Measurements on Ca2BN2F (Pnma) find a volume of 13.91 Å³/atom (diffraction). When Ca2BN2F (Pnma) is calculated with DFT (r2SCAN), the mean atomic volume is 14 Å3/atom. When the crystalline AgRe/a-HfO2 interface is calculated with DFT (r2SCAN) (remark: a learned potential made the glass), the workfunction of the detached gate metal is 4.590 eV and the work of separation W_sep without relaxation is 1.577 J/m^2. We ran optB88-vdW on helvite (Be3Mn4Si3O12S) and found that its modulus of elasticity in shear (isotropic) is 42.9 GPa, its E (polycrystalline average) is 115 GPa, its Poisson's ratio (polycrystalline average) is 0.336, its elastic constant C11 is 160 GPa, its elastic constant C12 is 94.3 GPa and its elastic constant C13 is 94.3 GPa. When Hf2NiGeSi (No. 12) is calculated with DFT (r2SCAN), the bulk modulus is 168 GPa. When MnTi2(PO4)3 (No. 167) is calculated with r2SCAN+U, the Vzz at the Mn nucleus is -3.62 ×10²¹ V/m², the EFG asymmetry parameter η at the Mn site is 0.00, the Mn NQCC (absolute value) is 28.9 MHz, the highest NQR transition frequency for Mn is 8.66 MHz, the Vzz at the Ti nucleus is -4.44 ×10²¹ V/m² and the EFG asymmetry parameter η at the Ti site is 0.00. We ran r2SCAN+U on MgCo2SbO6 (R3) (at 600 K) and found that its a-axis κph within one 100 nm crystallite is 4.8 W m⁻¹ K⁻¹, its single-grain lattice thermal conductivity κl (b axis, 100 nm grain) is 4.8 W m⁻¹ K⁻¹ and its single-grain lattice thermal conductivity κl (c axis, 100 nm grain) is 3.3 W m⁻¹ K⁻¹. Experimentally, Tl2Sn2S5 (C2/c) has a density of 5.73 g/cm³ (monoclinic, calculated from X-ray cell). We ran r2SCAN+rVV10 on Tl2Sn2S5 (No. 15) and found that its calculated density is 5.72 g/cm3, its signed distance to the hull of all other phases (positive above) is 9 meV/atom and its cohesive energy of the solid is 3.49 eV atom⁻¹. When Zr3Nb2MoO (No. 227) (spin-orbit: if heavy) is calculated with isotropic Eliashberg theory in r2SCAN, the r2SCAN-based isotropic Migdal–Eliashberg critical temperature corrected for spin-orbit interaction where applicable is 1.2 K. We ran r2SCAN+U on MoP2O7 (No. 5) and found that its energy separation to the next valence band of the same spin is 0.27 eV. We ran r2SCAN+rVV10 on Ba4CaSe5 (R-3m) and found that its dNN(Ca–Se) is 3.07 Å and its dNN(Ba–Se) is 3.28 Å. When SmIr2Si2 (P4/nmm) is calculated with DFT (r2SCAN), the shear modulus G is 72.7 GPa, the Young's modulus (Y) is 194 GPa, the negative ratio of transverse to axial strain is 0.33, the calculated density is 11.6 g/cm3, the incompressibility K is 190 GPa and the A^U is 0.05. When p-type carriers in MgSc2SnO6 (No. 146) is calculated with HSE06 with spin–orbit coupling, the thermoelectric power (TEP) at 600 K with doping of 1e+18 per cubic centimetre is 865 μV K⁻¹, the thermoelectric power (TEP) at 600 K with doping of 1e+19 per cubic centimetre is 666 μV K⁻¹, the thermoelectric power (TEP) at 600 K with doping of 1e+20 per cubic centimetre is 468 μV K⁻¹ and the thermoelectric power (TEP) at 600 K with doping of 1e+21 per cubic centimetre is 270 μV K⁻¹. When Cu3(SeO3)2Cl2 (P-1) is calculated with DFT (r2SCAN), the Pugh's ratio B/G is 2.15, the P-wave velocity VP is 3.83 km/s, the transverse wave speed cT is 2.05 km/s, the average elastic wave velocity vm is 2.29 km/s, the θD is 272 K and the minimum lattice thermal conductivity is 0.70 W m⁻¹ K⁻¹. We ran r2SCAN+rVV10 on tetragonal Mo2B(001) on cubic BeS(100) and found that its minimum atom–atom distance between film and substrate is 2.34 Å and its interface dipole potential is -1.10 eV. When TlUCl6 (No. 12) is calculated with r2SCAN+rVV10 shifted to the HSE06 gap, the E_onset (direct absorption, α = 1/μm) is 4.38 eV, the calculated absorption onset energy minus bandgap is 0.95 eV, the E_onset (direct absorption, α = 10/μm) is 4.66 eV, the coefficient of direct absorption for 589 nm light is 0.00 per μm and the theoretical maximum power conversion efficiency of a 0.5 μm thick solar cell from direct absorption is 0.0 %. We ran r2SCAN+rVV10 on Mg2In3Bi2 (No. 12) and found that its density of states at the Fermi energy is 0.34 per eV per atom. When amorphous Ti85Bi15 oxide is calculated with r2SCAN+rVV10 (remark: a learned potential made the glass), the mass density (ρ) is 4.86 g/cm3. When RbK2LiPb4 (No. 63) is calculated with hybrid DFT (HSE06), the calculated direct gap Eg^dir is 0.72 eV, the calculated band gap in the presence of spin-orbit coupling is 0.52 eV and the calculated direct band gap with SOC is 0.65 eV. When orthorhombic NaNH2 is calculated with DFT (r2SCAN), the energy offset between the first and second valence bands is 0.08 eV. When HfZr5C3N3 (Cm) is calculated with PET-MAD-S 1.6 (machine-learned potential), the mean atomic volume is 12 Å3/atom. When CuGa3P2Te2 (No. 115) is calculated with DFT (r2SCAN), the mean atomic volume is 24 Å3/atom. When BaIr4Ge6 (No. 42) is calculated with DFT (r2SCAN), the electronic density of states N(EF) with SO coupling is 0.16 per eV per atom. We ran DFT (r2SCAN) on Na4PdP2S8 (No. 2) and found that its E_above_hull is 0.0 meV/atom, its cohesive energy of the solid is 3.47 eV atom⁻¹ and its calculated density is 2.53 g/cm3. We ran DFT (r2SCAN) on Hf2Co4P3 (No. 189) and found that its formation enthalpy is -0.9 eV atom⁻¹.